## Tl2AlF5 in Cmcm, (010) surface, ending in half a plane of Tl over F
DFT (r2SCAN) results
tensile surface stress averaged over directions: 0.3 N/m

## LaPtO$_{3}$ in Pbcm, #57
hybrid DFT (HSE06) results
computed least direct gap: 1.05 eV

## BaAlH5 in Pna21, holes
HSE06+SOC results
highest power factor over relaxation time (300 K): 7.2 ×10¹⁰ W/(m K² s)
highest power factor over relaxation time (600 K): 19 ×10¹⁰ W/(m K² s)
highest power factor over relaxation time (900 K): 31 ×10¹⁰ W/(m K² s)

## Zn$_{3}$(AsO$_{4}$)$_{2}$ in P2$_{1}$/c, #14
DFT (r2SCAN) results
energy above hull: 6 meV/atom
cohesive energy: 4.05 eV/atom
density: 4.58 g/cm³
measured: Zn3(AsO4)2 (phase not stated): density 4.913 g/cm³ (288 K)

## Mg$_{6}$ZrO$_{8}$ in Fm$\bar{3}$m, #225
DFT (r2SCAN) results
computed smallest direct gap: 5.411 eV

## La$_{6}$CoTe$_{2}$ in P31m, #157, Sr substituting for La (13-fold site), 1 in every 18 substituted
DFT-PBEsol results
substitution energy: 0.47 eV

## Ti$_{2}$NbAl$_{9}$ in C2/m, #12
DFT (r2SCAN) results
formation energy: -0.46 eV per atom

## amorphous Ge32As28Se40
r2SCAN+rVV10 results
remark: a learned potential made the glass; its conductivities tend to be high
Cahill-Pohl minimum thermal conductivity at 300 K: 0.34 W/(m K)
Cahill-Pohl minimum thermal conductivity at high temperature: 0.35 W/(m K)
longitudinal speed of sound: 2.70 km/s
transverse speed of sound: 1.50 km/s

## MgAl7 in Fm-3m, (111) surface, ending in 4 Al over MgAl3 and, on the other side, ending in MgAl3 over 4 Al
DFT (r2SCAN) results
mean surface energy: 0.88 J/m²
mean tensile surface stress averaged over directions: 1.5 N/m

## Na$_{3}$AlH$_{6}$ in P2$_{1}$/c, #14
DFT (r2SCAN) results
formation energy: -0.27 eV per atom
measured: formation enthalpy -238 kJ/mol

## Al$_{3}$AsS$_{3}$ in Cmc2$_{1}$, #36
r2SCAN+rVV10 results
bulk modulus: 50 GPa

## Mg$_{2}$Sn$_{2}$As$_{3}$P in C2, #5, Li substituting for Mg
r2SCAN+rVV10 with HSE06 band edges results
transition level above valence band (0/-1): 0.04 eV
transition level below conduction band (0/-1): 1.44 eV

## BeZnGe$_{2}$P$_{2}$As$_{2}$ in P1, #1
DD-r2SCANH results
computed smallest direct gap: 1.887 eV

## Ba$_{3}$MgW$_{2}$O$_{9}$ in C2, #5
r2SCAN+U and HSE06 results
static dielectric constant: 22.2

## ScZnSi in Pnma
DFT (r2SCAN) results
bulk modulus: 102 GPa

## HoCuP$_{2}$ in P4/nmm, #129
DFT (r2SCAN) results
wavelength (dip in reflectance): 450 nm
reflectance (dip in reflectance): 36 %

## Ba$_{2}$AgPO$_{6}$ in I4/m, #87
HISS results
volume: 12.6 Å³ per atom

## ScRu$_{2}$Ge in P4/mmm, #123
DFT (r2SCAN) results
mean Bader basin volume (Sc): 9.1 Å³
mean Bader basin volume (Ru): 17.5 Å³
mean Bader basin volume (Ge): 14.2 Å³

## Na2FeSn(PO4)3 in C2
r2SCAN+U results
energy above hull: 2 meV/atom
density: 3.50 g/cm³
formation energy with spin-orbit coupling: -2.354 eV/atom

## NaLiRb$_{2}$S$_{2}$ in C2, #5
B1WC results
computed band gap: 2.92 eV

## Hf2Nb4C3As3 in C2/c
DFT (r2SCAN) results
resistivity times mean free path along worst axis: 30.6 ×10⁻¹⁶ Ω m²

## Ti$_{5}$WAl$_{2}$ in I4/mmm, #139
DFT (r2SCAN) results
nearest neighbours (Ti–Ti): 2.75 Å
nearest neighbours (Ti–W): 2.75 Å
nearest neighbours (Ti–Al): 2.79 Å

## Ni3C in R-3c
DFT (r2SCAN) results
highest phonon frequency: 700 cm-1
mean phonon frequency: 301 cm-1
Debye temperature of the mean phonon frequency: 578 K
widest phonon gap: 235 cm-1
zero point energy: 56.0 meV/atom
isochoric specific heat at 298 K: 0.432 J/(g K)

## Sr$_{2}$NiPt$_{3}$Ga$_{4}$ in P$\bar{4}$m2, #115
DFT (r2SCAN) results
elastic constant (C11): 139 GPa
elastic constant (C12): 67.5 GPa
elastic constant (C13): 94.2 GPa
elastic constant (C33): 129 GPa
elastic constant (C44): 33.2 GPa
elastic constant (C66): 7.2 GPa